Computed values

Q: What does r²SCAN give for titanium(II) selenide (TiSe) [No. 62]?
A: The root-mean-square displacement of Ti along one axis at 0 K is 0.043 Å and the root-mean-square displacement of Se along one axis at 0 K is 0.038 Å.

Q: What does r²SCAN give for LaCrFeC<sub>2</sub> [No. 119]?
A: The calculated bandgap is 0.00 eV.

Task: estimate the r²SCAN result for Sr2AlNbO6 [Fm-3m] (at 600 K).
Answer: constant-volume heat capacity 3.25 MJ/(m³ K)

Q: What does HSE06 give for Zr<sub>2</sub>Ru<sub>3</sub>PtSi<sub>3</sub> [No. 38] (remark: doubtful: it includes the strain energy of another functional's geometry)?
A: The heat of formation is -0.95 eV per atom.

Q: What does r²SCAN give for VAl<sub>2</sub> [No. 141]?
A: The mean atomic volume is 14.4 A^3/atom.

Task: estimate the r²SCAN result for potassium lithium sulphate (KLiSO<sub>4</sub>) [No. 216].
Answer: mean atomic volume 15.8 A^3/atom
Measurements on KLiSO4 (P63) find a volume of 14.12 Å³/atom (diffraction).

Task: estimate the HSE06 result for the Y<sub>2</sub>LuScO<sub>6</sub> (11-20) surface [No. 187] (3.6 Å film).
Answer: calculated bandgap 4.58 eV

Q: What does r²SCAN give for PaCoAl [No. 189]?
A: The 3p orbital population per Al atom (occupied states) is 2.0 and the Al 3p-band center vs. E<sub>F</sub> (occupied states) is -2.80 eV.

Q: What does PBE0 give for Li at an interstitial site complexed with the Si vacancy in alpha-quartz silicon(IV) oxide (remark: the host may rearrange around v_Si–Li_i(0); the host may rearrange around v_Si–Li_i(-1))?
A: The acceptor level (0/1-) above E<sub>v</sub> is 3.01 eV.

Task: estimate the PBEsol result for GeCu2O4 [C2/c] (+1.2% uniaxial strain along [100]).
Answer: calculated bandgap 0.00 eV

Task: estimate the r2SCAN+rVV10 result for Cs<sub>2</sub>NaYBr<sub>6</sub> [No. 14].
Answer: 5p orbital population per Cs atom (occupied states) 6.0, occupied Cs 5p band center relative to the valence band maximum -6.49 eV, 4d orbital population per Y atom (occupied states) 1.7, 4p orbital population per Br atom (occupied states) 5.6 and occupied Br 4p band center relative to the valence band maximum -1.08 eV

Q: What does HSE06 give for the Ba<sub>3</sub>SrNb<sub>2</sub>O<sub>9</sub> (01-11) surface [No. 164] (half a plane of BaO termination above Ba, from the bulk band edges)?
A: The surface EA is 0.12 eV.

Task: estimate the r2SCAN+rVV10 result for Sc<sub>2</sub>O<sub>3</sub>(100) deposited on cubic GaN(100).
Answer: work of separation 2.89 J/m^2, shortest distance across the interface 1.81 Å and interfacial dipole energy -0.99 eV

Task: estimate the r²SCAN result for Bi<sub>3</sub>ReO<sub>8</sub> [No. 199].
Answer: 6s orbital population per Bi atom (occupied states) 1.7, occupied Bi 6s band center relative to the valence band maximum -7.87 eV, 6p orbital population per Bi atom (occupied states) 1.3, occupied Bi 6p band center relative to the valence band maximum -3.03 eV, 5d orbital population per Re atom (occupied states) 3.9 and occupied Re 5d band center relative to the valence band maximum -5.61 eV

Q: What does the study of a defect (r2SCAN, along one configuration coordinate) give for C on the N site in LiAl<sub>2</sub>VN<sub>4</sub> [No. 121]?
A: The defect electron-phonon coupling strength (Huang-Rhys S) is 7.1.

Task: estimate the r2SCAN+rVV10 result for olivine dimagnesium silicate (no spin).
Answer: calculated density 3.28 g cm⁻³ and atomization energy per atom 5.95 eV per atom
In the lab, Mg2SiO4 (olivine, Pnma) shows a density of 3.22 g/cm³.

Task: estimate the r2SCAN+U result for BaCoNpO<sub>5</sub> [No. 15].
Answer: d<sub>NN</sub>(Co–O) 1.97 Å, d<sub>NN</sub>(Np–O) 2.04 Å and d<sub>NN</sub>(Ba–O) 2.61 Å

Task: estimate the r²SCAN result for Ca<sub>2</sub>In<sub>2</sub>Ga [No. 12].
Answer: Ca 3d projected DOS at the Fermi level (states/eV per Ca atom) 0.23, In 5s projected DOS at the Fermi level (states/eV per In atom) 0.023, In 5p projected DOS at the Fermi level (states/eV per In atom) 0.31, Ga 4s projected DOS at the Fermi level (states/eV per Ga atom) 0.010 and Ga 4p projected DOS at the Fermi level (states/eV per Ga atom) 0.21

Q: What does r2SCAN with HSE06 band edges give for the O self-interstitial in indium orthoniobate (InNbO<sub>4</sub>) [No. 13] (in the growth that favours it most) (remark: further charges may be stable)?
A: The ΔH<sub>f</sub> (E<sub>F</sub> = E<sub>VBM</sub> + E<sub>g</sub>/2) is 2.88 eV.

Task: estimate the r²SCAN result for Sc5In2Ga2 [Cmce].
Answer: (ρλ)_max (worst transport axis) 39.5 ×10⁻¹⁶ Ω m² and transport spin polarisation -14 %

Q: What does r2SCAN+U shifted to the HSE06 gap give for Li2Cr(PO4)2 [Cc]?
A: The n(589 nm) at 40° from c is 1.81, the 589 nm refractive index along an indicatrix axis inclined at 31° to a is 2.17 and the refractive index along the b axis at 589 nm is 2.33.

Q: What does HSE06 with spin–orbit coupling give for luzonite-type In<sub>3</sub>GaAs<sub>4</sub> [No. 215]?
A: The intrinsic carrier concentration at 300 K is 1.5e+14 cm^-3, the intrinsic carrier concentration at 600 K is 4.9e+16 cm^-3 and the intrinsic carrier concentration at 900 K is 4.6e+17 cm^-3.

Q: What does r2SCAN+U give for Mn<sub>4</sub>Ta<sub>2</sub>O<sub>9</sub> [No. 165] (at 600 K)?
A: The force from third-order IFCs as % of that from second-order IFCs at classical thermal displacements is 24, the 4ph percentage of the scattering rate of heat-carrying modes is 14 and the Wigner coherence term as a percentage of total κ<sub>L</sub> is 31.

Task: estimate the r²SCAN result for Mg<sub>2</sub>Hf<sub>4</sub>Zr [No. 65].
Answer: mean Bader charge on magnesium atoms 0.74 e, mean Bader charge on hafnium atoms -0.40 e and mean Bader charge on zirconium atoms 0.12 e